MgCdSn2As4 (I-4)
functional: r2SCAN+rVV10
50 K vibrational entropy: 46.4 J/(mol K)
100 K vibrational entropy: 115.2 J/(mol K)
200 K vibrational entropy: 222.4 J/(mol K)
298 K vibrational entropy: 295.2 J/(mol K)
600 K vibrational entropy: 430.4 J/(mol K)
1000 K vibrational entropy: 531.2 J/(mol K)

rutile germania (GeO2)
functional: DFT-r2SCAN
average atomic volume at room temperature: 9.40 A^3/atom
ρ(300 K): 6.16 g/cm³
static bulk modulus: 244 GPa
bulk modulus at 0 K: 235 GPa
bulk modulus at room temperature: 232 GPa
constant-pressure heat capacity at room temperature: 51.3 J/(mol K)
experimental value: volume = 9.26 Å³/atom (diffraction), density = 6.279 g/cm³ (rutile structure, 298 K), bulk modulus = 257.6 GPa (rutile, ultrasonics), heat capacity = 50.166 J/(mol K) (tetragonal, 298 K)

Cu2AgO4 (P-1)
functional: DFT-r2SCAN
energy above the convex hull: 75 meV atom⁻¹
E_coh per atom: 3.59 eV/atom
D(EF): 0.43 per eV per atom
unrenormalized Sommerfeld coefficient γ0: 7.00 mJ/(mol K²)
density: 5.74 g/cm³

Al4Zn3PtLa2 (P-4m2)
functional: DFT-r2SCAN
energy above the convex hull: 48 meV atom⁻¹
E_coh per atom: 3.88 eV/atom
D(EF): 0.40 per eV per atom
unrenormalized Sommerfeld coefficient γ0: 9.4 mJ/(mol K²)
density: 6.51 g/cm³
formation energy per atom including spin-orbit coupling: -0.641 eV/atom

LiRbSe (P4/nmm)
functional: PET-OMAD-S (machine-learned potential)
S(298.15 K): 113.79 J/(mol K)

AlFe2Hf (P4/mmm), ordered P4/mmm structure with 33% unlike-atom pairs
functional: PBEsol+DMFT
electronic specific heat coefficient: 19.556 mJ/(mol K²)

SmCo4B (P6/mmm)
functional: DFT-r2SCAN
D(EF): 0.53 per eV per atom
unrenormalized Sommerfeld coefficient γ0: 7.50 mJ/(mol K²)
density: 8.76 g/cm³
net magnetisation without the 4f contribution: 4.4 μB per formula unit

In2Zr4N (I4_1/amd)
functional: DFT-r2SCAN
energy above the convex hull: 52 meV atom⁻¹
E_coh per atom: 5.45 eV/atom
D(EF): 0.42 per eV per atom
unrenormalized Sommerfeld coefficient γ0: 6.93 mJ/(mol K²)
density: 7.38 g/cm³

Ti3Sc2N4 (P-3m1)
functional: PBEsol+DMFT
electronic specific heat coefficient: 14.193 mJ/(mol K²)

In2ZrLa (P4/mmm)
functional: DFT-r2SCAN
energy above the convex hull: 77 meV atom⁻¹
E_coh per atom: 4.08 eV/atom
D(EF): 0.77 per eV per atom
unrenormalized Sommerfeld coefficient γ0: 7.28 mJ/(mol K²)
density: 7.51 g/cm³

SrMgCu2 (P63/mmc)
functional: DFT-r2SCAN
energy above the convex hull: 55 meV atom⁻¹
E_coh per atom: 2.87 eV/atom
D(EF): 0.45 per eV per atom
unrenormalized Sommerfeld coefficient γ0: 4.24 mJ/(mol K²)
density: 4.32 g/cm³

IrRh3 (Pm-3m)
functional: PBEsol+DMFT
electronic specific heat coefficient: 13.240 mJ/(mol K²)

LaPtCuIn2 (P4/nmm)
functional: DFT-r2SCAN
energy above the convex hull: 73 meV atom⁻¹
E_coh per atom: 4.31 eV/atom
D(EF): 0.72 per eV per atom
unrenormalized Sommerfeld coefficient γ0: 8.50 mJ/(mol K²)
density: 9.36 g/cm³
formation energy per atom including spin-orbit coupling: -0.641 eV/atom

Cd2Cu4Mg (R-3)
functional: a learned potential, quasi-harmonic to first order, at constant pressure, without any electrons' part, on a structure that the potential relaxed and DFT didn't
constant-pressure heat capacity at room temperature from a machine-learning potential: 172.9 J/(mol K)

Sc6CSe3S2 (C2/m)
functional: DFT-r2SCAN
energy above the convex hull: 0.0 meV atom⁻¹
E_coh per atom: 5.59 eV/atom
D(EF): 0.43 per eV per atom
unrenormalized Sommerfeld coefficient γ0: 12.1 mJ/(mol K²)
density: 4.43 g/cm³

La2NiRu3 (R-3m)
functional: DFT-r2SCAN
energy above the convex hull: 3 meV atom⁻¹
E_coh per atom: 5.43 eV/atom
D(EF): 0.49 per eV per atom
unrenormalized Sommerfeld coefficient γ0: 6.90 mJ/(mol K²)
density: 9.73 g/cm³

La2Ca3N4 (C2/m)
functional: PET-OMat, harmonic, at constant volume, on a structure that the potential relaxed and DFT didn't
MLIP harmonic CV(298 K): 198.0 J/(mol K)

Mn2Tl3NaCl9 (P-3m1)
functional: r2SCAN+U+rVV10
energy above the convex hull: 42 meV atom⁻¹
D(EF): 0.14 per eV per atom
unrenormalized Sommerfeld coefficient γ0: 5.0 mJ/(mol K²)
density: 4.73 g/cm³
formation energy per atom including spin-orbit coupling: -1.380 eV/atom

SnRh4La2P3 (P-4m2)
functional: DFT-r2SCAN
energy above the convex hull: 113 meV atom⁻¹
E_coh per atom: 5.35 eV/atom
D(EF): 0.69 per eV per atom
unrenormalized Sommerfeld coefficient γ0: 16.3 mJ/(mol K²)
density: 8.31 g/cm³
formation energy per atom including spin-orbit coupling: -1.048 eV/atom

ScCo2C (P6222), -1.2% uniaxial strain along [1-100]
functional: PBEsol+DMFT
electronic specific heat coefficient: 9.660 mJ/(mol K²)

NbLa5N6 (C2/m)
functional: DFT-r2SCAN
energy above the convex hull: 53 meV atom⁻¹
E_coh per atom: 6.02 eV/atom
D(EF): 0.24 per eV per atom
unrenormalized Sommerfeld coefficient γ0: 7.0 mJ/(mol K²)
density: 7.29 g/cm³

Pt7TiCa2P3 (I-4m2)
functional: DFT-r2SCAN
energy above the convex hull: 0.0 meV atom⁻¹
E_coh per atom: 5.57 eV/atom
D(EF): 0.41 per eV per atom
unrenormalized Sommerfeld coefficient γ0: 12.7 mJ/(mol K²)
density: 12.04 g/cm³
formation energy per atom including spin-orbit coupling: -1.026 eV/atom

Pm3Er (P63/mmc)
functional: r2SCAN, quasi-harmonic to first order, at constant pressure, with the electrons' part, if any
heat capacity at constant pressure at room temperature (r2SCAN): 102.4 J/(mol K)

Sc3Bi2Te (Fddd)
functional: r2SCAN+rVV10
energy above the convex hull: 20 meV atom⁻¹
E_coh per atom: 4.39 eV/atom
D(EF): 0.40 per eV per atom
unrenormalized Sommerfeld coefficient γ0: 5.64 mJ/(mol K²)
density: 7.17 g/cm³
formation energy per atom including spin-orbit coupling: -1.003 eV/atom